Simulation summary

Formula, Space group, Case, expt., Theory, Remark, Result
LiMnF4·H2O, Pnma, -, -, r2SCAN+U, -, elastic constant C11 75.2 GPa; elastic constant C12 26.6 GPa; elastic constant C13 28.6 GPa; elastic constant C22 130 GPa; elastic constant C23 37.3 GPa; elastic constant C33 65.0 GPa
Ac2PbBr2, R-3m, -, -, r2SCAN+rVV10 shifted to the HSE06 gap, -, "calculated energy difference ΔE (absorption onset minus band gap) 0.22 eV; direct-transition absorption onset at α = 10 × 10⁴ cm⁻¹ 1.03 eV; absorption coefficient at 589 nm from direct transitions 20 per μm; ideal solar cell efficiency η (thickness L = 0.5 μm, direct absorption) 20.0 %"
CoPS (cobalt phosphosulfide), Pca21, -, -, r2SCAN meta-GGA, -, conduction-band effective mass 2.40 m_e
PrRbHP3O10, P-1, -, -, r2SCAN meta-GGA, -, enthalpy of formation -2.60 eV/atom
melt-quenched amorphous Si0.5Ca0.27B0.14Y0.09OxNy (N/(N+O) = 0.39), -, -, -, r2SCAN+rVV10, a learned potential made the glass, average B Born effective charge Z* 1.85 e; average Ca Born effective charge Z* 2.41 e; average N Born effective charge Z* -2.23 e; average O Born effective charge Z* -1.95 e; average Si Born effective charge Z* 3.11 e; average Y Born effective charge Z* 3.63 e
P6322 Ni3N (11-21)/P41212 TeO2 (100) junction, -, -, -, r2SCAN+rVV10, this method failed a lab check: work of separation, ideal work of separation (W_sep) 1.20 J/m^2
gamma titanium aluminide, -, uniaxial strain ε = +0.75% along [110], -, DFT-LDA, -, D(E) averaged from about 0.2 eV below to about 0.2 eV above E_F 0.917 states/eV per atom; average v_F 3.651 10⁵ m/s; energy relative to the unstrained structure 0.265 meV per atom; tension-positive uniaxial stress 0.800 GPa
Sn2Pt3Sr, P6/mmm, -, -, optB88-vdW, -, V/N 21.9 Å3/atom
Mg3Dy, Fm-3m, -, -, r2SCAN meta-GGA, -, σ_abs/V for a small spherical nanoparticle in water at λ = 400–700 nm 18 μm²/μm³; σ_abs/V for a small spherical nanoparticle in water at λ = 700–1350 nm 4.7 μm²/μm³
Cu3P, P6322, -, Cu3P (P63cm): volume = 12.61 Å³/atom (diffraction), HSE06 hybrid DFT, -, V/N 14.4 Å3/atom
BiEuSr2O6, R-3, -, -, HSE06 hybrid DFT, -, calculated min. direct gap 3.44 eV
Ga3AlCaO7, P1, -, -, r2SCAN meta-GGA, doubtful: the cell isn't fully relaxed; without LO-TO splitting, highest phonon wavenumber at q = 0 (without LO–TO splitting) 877 cm^-1
SrZrP2O8, P-1, electrons in the conduction band, -, HSE06+SOC, "The electrons are so heavy that they may hop rather than move in bands, which the calculation assumes", thermopower S with 1e+18 carriers/cm³ at 300 K -721 μV K⁻¹; thermopower S with 1e+19 carriers/cm³ at 300 K -523 μV K⁻¹; thermopower S with 1e+20 carriers/cm³ at 300 K -325 μV K⁻¹; thermopower S with 1e+21 carriers/cm³ at 300 K -138 μV K⁻¹
Pd2Sr3Sb4, C2/m, -, -, r2SCAN+rVV10, -, minimum Pd–Sb interatomic distance 2.71 Å; minimum Sr–Pd interatomic distance 3.12 Å; minimum Sr–Sb interatomic distance 3.38 Å
GaIn3IrSr, Pmma, -, -, r2SCAN meta-GGA, -, plasma frequency 3.23 eV; rms band velocity at the Fermi level 6.90 ×10⁵ m/s; ρ·λ 34.3 ×10⁻¹⁶ Ω m²; smallest intraband plasma frequency 2.10 eV; ħω_p (max) 4.42 eV; product of bulk resistivity and mean free path (ρ_0λ) along the optimal axis 19.5 ×10⁻¹⁶ Ω m²
ScZn2AsO6, C2/c, -, -, r2SCAN shifted to the HSE06 gap, -, n(0) 1.94; electronic dielectric constant 3.75; refractive index n (λ = 589 nm) 1.97; optical birefringence (λ → ∞) 0.077; birefringence value (Δn) at λ = 589 nm 0.079; Abbe no. 35
Li3CuCl4, R3m, "(11-20) surface, 7.6 Å film", -, HSE06 hybrid DFT, -, calculated band gap 4.21 eV
KFe2S3, Cmcm, -, -, r2SCAN meta-GGA, -, average phonon frequency of the K atoms 75 cm^-1; average phonon frequency of the Fe atoms 212 cm^-1; average phonon frequency of the S atoms 233 cm^-1
YBiAs2O8, I-4m2, -, -, r2SCAN meta-GGA, -, average atomic basin volume of yttrium from Bader analysis 12.2 Å3; average atomic basin volume of bismuth from Bader analysis 15.8 Å3; average atomic basin volume of arsenic from Bader analysis 7.8 Å3; average atomic basin volume of oxygen from Bader analysis 15.1 Å3
HoTlSe2, R-3m, -, -, r2SCAN+rVV10 and r2SCAN, -, average energy of the polar longitudinal-optic modes 20 meV
AlRh2TiLa, I-4m2, -, -, r2SCAN meta-GGA, -, electric field gradient (EFG) V_zz at lanthanum nuclei 4.61 ×10²¹ V/m²; quadrupole asymmetry parameter for lanthanum 0.00; La quadrupolar coupling constant C_Q (absolute value) 22.9 MHz; highest pure quadrupole resonance frequency of lanthanum 4.92 MHz; electric field gradient (EFG) V_zz at titanium nuclei 2.34 ×10²¹ V/m²; quadrupole asymmetry parameter for titanium 0.00
FePdSi, P4/nmm, -, -, r2SCAN meta-GGA, -, electric field gradient (EFG) V_zz at silicon nuclei -1.06 ×10²¹ V/m²; quadrupole asymmetry parameter for silicon 0.00
P6/mmm YGa2 (10-11)/F-43m InSb (110) interface, -, -, -, r2SCAN+rVV10 with HSE06 band edges, this method failed a lab check: a barrier's change between two metals on one substrate, n-type Schottky barrier height -0.42 eV; p-type Schottky barrier height 0.51 eV
Co2YBGe, I4mm, -, -, HSE06 hybrid DFT, doubtful: it includes the strain energy of another functional's geometry, enthalpy of formation -0.35 eV/atom